1. GeSiSe3 in P-31m, trigonal, at T = 300 K: r2SCAN+rVV10 median v_g of heat-carrying phonons along the κ_max direction 1.9 km s⁻¹, median phonon lifetime (heat-carrying modes, κ_max direction) 12 ps
2. Au in I4/mmm: DFT (r2SCAN) (remark: elastically unstable) elastic constant C11 141 GPa, elastic constant C12 143 GPa, elastic constant C13 145 GPa, elastic constant C33 214 GPa, elastic constant C44 30.6 GPa, elastic constant C66 57.4 GPa
3. In5GaAl3As9 in P1, triclinic, dopants far apart: r2SCAN0 computed maximum bandgap in the neighbourhood of the Fermi energy 2.032 eV, computed highest occupied to lowest unoccupied eigenvalue gap 2.032 eV
4. cubic HfO2 in Fm-3m, cubic, electron carriers: HSE06 + spin-orbit coupling S at carrier concentration 1e+18 cm⁻³ and T = 600 K -666 μV K⁻¹, S at carrier concentration 1e+19 cm⁻³ and T = 600 K -468 μV K⁻¹, S at carrier concentration 1e+20 cm⁻³ and T = 600 K -275 μV K⁻¹, S at carrier concentration 1e+21 cm⁻³ and T = 600 K -120 μV K⁻¹
5. ZrTiO4 in I41/a: hybrid DFT (HSE06) computed minimum vertical gap between the valence and conduction bands 5.02 eV, computed band gap with SOC 4.88 eV [expt.: ZrTiO4 (alloy, Pbcn): band gap = 3.65 eV (diffuse reflectance at room temperature)]
6. Ta2Se3(10-1) with a tantalum phosphide (001) overlayer: r2SCAN+rVV10 shortest interfacial contact distance 2.52 Å
7. CsBr in P6_3/mmc, hexagonal: hybrid DFT (HSE06) computed smallest direct gap 5.394 eV [expt.: CsBr (Pm-3m): band gap = 7.18 eV]
8. Ti6HfAl in P-6m2, hexagonal, (0001) plane strained biaxially by +1%: PET-OMat-S (machine-learned potential) lowest Γ-point phonon frequency excluding acoustic modes (imaginary reported as negative) 75.49 1/cm
9. Ca2IrO4 in I4/mmm, tetragonal: DFT-PBEsol electronic DOS in a window of about ±0.2 eV centered on the Fermi energy 0.491 states/eV per atom, G_Hill 54.82 GPa, Young's modulus E in the Hill approximation 147.9 GPa, single-crystal elastic constant C11 271.5 GPa, single-crystal elastic constant C12 157.4 GPa, single-crystal elastic constant C13 76.39 GPa
10. InGaAl6N8 in P3m1: DFT (LDA) (remark: doubtful: it includes the strain energy of another functional's geometry) heat of formation -1.33 eV per atom
11. baddeleyite-type TaON, Ti_Ta, under the most favorable growth conditions for the defect: r2SCAN with HSE06 band edges formation energy for E_F in the middle of the band gap 1.60 eV
12. ScHf2Ni4Ge2Si2 in Immm, orthorhombic: DFT (r2SCAN) Fermi-level DOS projected onto Sc 3d orbitals (per eV per Sc atom) 0.90, Fermi-level DOS projected onto Hf 5d orbitals (per eV per Hf atom) 0.48, Fermi-level DOS projected onto Ni 3d orbitals (per eV per Ni atom) 0.75, Fermi-level DOS projected onto Ge 4s orbitals (per eV per Ge atom) 0.013, Fermi-level DOS projected onto Ge 4p orbitals (per eV per Ge atom) 0.18, Fermi-level DOS projected onto Si 3p orbitals (per eV per Si atom) 0.36
13. LiAgPbBr4 in Imma, orthorhombic: r2SCAN+rVV10 Li-site V_zz 0.039 ×10²¹ V/m², quadrupole asymmetry parameter for lithium 0.07, unsigned quadrupole coupling constant (QCC) of Li 0.038 MHz, highest zero-field quadrupole resonance frequency of the Li nuclei 0.019 MHz, Ag-site V_zz -6.23 ×10²¹ V/m², quadrupole asymmetry parameter for silver 0.54
14. Sc2MgGaC in P4/mmm: DFT (r2SCAN) C 2p orbital occupancy per atom 3.8, occupied C 2p band centre relative to E_F -2.39 eV
15. FeIn2Ga2O6N in P6_3mc, hexagonal: r2SCAN+U heat of formation -1.68 eV per atom
16. interface of calcium hafnate with LaGa0.75In0.25O3 (substrate: SrTiO3(001)): a dielectric-dependent hybrid + spin-orbit coupling hole barrier from CaHfO3 into LaGa0.75In0.25O3 -0.413 eV, computed E_g(CaHfO3) 6.712 eV, computed E_g(LaGa0.75In0.25O3) 5.604 eV